First-principles data

With r²SCAN, we obtain for CaMg₃Rh (P2₁/m) a DOS(EF) of 0.44 per eV per atom.

Calculations on MnSn2O6 (P42/mnm) with r2SCAN+U yield a F_vib(50 K) of 74 meV per atom, a F_vib(100 K) of 73 meV per atom, a F_vib(200 K) of 67 meV per atom, a F_vib(298 K) of 53 meV per atom, a F_vib(600 K) of -22 meV per atom and a F_vib(1000 K) of -177 meV per atom.

Calculations on Y₂ScInN₄ (Cmmm) (at 2 GPa) with PBEsol yield a computed Eg of 0.7 eV.

With r2SCAN with HSE06 band edges, we obtain for Al on P's site in Sr3Al2P4 (C2/c) (site 8f at 0.12 0.32 0.02) a ZPL energy for hole capture by the -1 charge state of 1.08 eV, a lattice reorganization energy λ (h⁺ capture, initial q = -1) of 0.35 eV, a mean energy of the phonons coupled to hole capture by a centre of charge -1 of 31 meV, a lower bound to the Huang-Rhys S factor for hole capture at a centre in charge state -1 of 11.3, a classical nonradiative hole-trapping barrier (defect charge -1 before capture) of 0.38 eV and an emission maximum assuming radiative hole capture by a center of charge -1 of 0.73 eV.

Calculations on Rb(H2SeO3)(HSeO3) (P212121) with HSEsol yield a unit-cell edge length a of 5.906 Å, a cell parameter along the b axis of 6.254 Å and a c of 17.674 Å. When it is measured, a = 5.899, b = 6.243, c = 17.909 Å (diffraction, on the paper's own axes).

With HSE06, we obtain for B on Si's site next to Si on Hf's site in HfSiO4 (I41/amd) a metastable (+/0) level relative to the valence band maximum of 0.48 eV and a metastable (+/0) level's depth below the conduction band minimum of 6.76 eV.

Calculations on cesium tetrabromocuprate (Pnma) with r2SCAN+rVV10 yield a Cu–Br nearest-neighbor distance of 2.36 Å and a Cs–Br nearest-neighbor distance of 3.58 Å.

Calculations on BaCdO₂ (Pnma) with r²SCAN yield an elastic stiffness constant C11 of 161 GPa, an elastic stiffness constant C12 of 63.0 GPa, an elastic stiffness constant C13 of 53.3 GPa, an elastic stiffness constant C22 of 148 GPa, an elastic stiffness constant C23 of 70.0 GPa and an elastic stiffness constant C33 of 158 GPa.

Calculations on the (0001) surface of NiCoAsO6 (P-31c) (ending in half a plane of Ni over 3 O) with r²SCAN yield a scalar surface stress ½ Tr f (positive if tensile) of -1.5 N/m.

With r2SCAN+rVV10, we obtain for Be₃TeSe₂ (Cc) an enthalpy of formation of -0.8 eV atom⁻¹.

Calculations on Ca₂BeGe₂O₇ (P4̄2₁m) with r²SCAN yield an unsigned quadrupole coupling constant (QCC) of Be of 0.071 MHz, a highest-frequency Be NQR line of 0.036 MHz, an EFG tensor eigenvalue Vzz for Ge of 9.45 ×10²¹ V/m², a germanium electric field gradient (EFG) asymmetry parameter of 0.55, an unsigned quadrupole coupling constant (QCC) of Ge of 44.8 MHz and a highest-frequency Ge NQR line of 7.28 MHz.

With DD-r2SCANH, we obtain for Mg₂VN₃ (Cmc2₁) a computed Eg of 3.5 eV.

Calculations on SrIr₃Si₂ (Imma) with r²SCAN yield a computed energy gap including spin-orbit interaction of 0.00 eV.

With PBEsol, we obtain for ordered GeS₀.₅Se₀.₅ (I4̄2d) a lowest q = 0 optical phonon frequency ν_opt (minus sign if imaginary) of -118.7 cm⁻¹.

Calculations on Sr12Ga4Al10O32Te (I-4) with r²SCAN yield a net magnetization of 0.0 Bohr magnetons per atom.

Calculations on Sr2Zn2O2SeS (P3m1) with r²SCAN yield an average Bader volume of Sr of 18.1 Å3, an average Bader volume of Zn of 13.4 Å3, an average Bader volume of O of 17.7 Å3, an average Bader volume of Se of 31.9 Å3 and an average Bader volume of S of 28.9 Å3.

Calculations on Na₂VO(SO₄)₂ (Cc) with r2SCAN+U+rVV10 yield a modulus of elasticity in shear of 16 GPa and a Young's modulus of elasticity of 40 GPa.

With r2SCAN+U, we obtain for Co₂CrOsO₆ (R3̄) a density of 7.32 g/cc and a formation energy with respect to competing phases of 70 meV per atom.

Calculations on LaY2O4I (P4/mmm) with r2SCAN0 yield a computed Eg of 4.3 eV.

With r2SCAN+rVV10, we obtain for FeBi₃ (Pnma) a net magnetization of 0.0 Bohr magnetons per atom.

Calculations on V3Sb4 (C2/m) with r²SCAN yield a ⟨q_Bader⟩(V) of 0.77 e and a ⟨q_Bader⟩(Sb) of -0.58 e.

With r²SCAN, we obtain for TaV₂Mo₆ (P1̄) a Ta 5d PDOS per atom integrated over occupied states of 4.0, a Ta 5d-band center vs. EF (occupied states) of -2.23 eV, a V 3d PDOS per atom integrated over occupied states of 3.9, a V 3d-band center vs. EF (occupied states) of -1.51 eV, a Mo 4d PDOS per atom integrated over occupied states of 5.2 and a Mo 4d-band center vs. EF (occupied states) of -2.58 eV.

With r²SCAN, we obtain for ZnAl₁₀O₁₆ (R3m) an EFG tensor eigenvalue Vzz for Zn of 2.59 ×10²¹ V/m², a zinc electric field gradient (EFG) asymmetry parameter of 0.00, an unsigned quadrupole coupling constant (QCC) of Zn of 7.63 MHz and a highest-frequency Zn NQR line of 2.29 MHz.

Calculations on a LaOF (001) (P4/nmm)/HgCdTe₂ (001) (P4̄m2) [zincblende (100)] junction with r2SCAN+rVV10 with HSE06 band edges yield a valence band offset of LaOF with respect to HgCdTe₂ of -1.95 eV and a conduction band offset of LaOF with respect to HgCdTe₂ of 4.01 eV.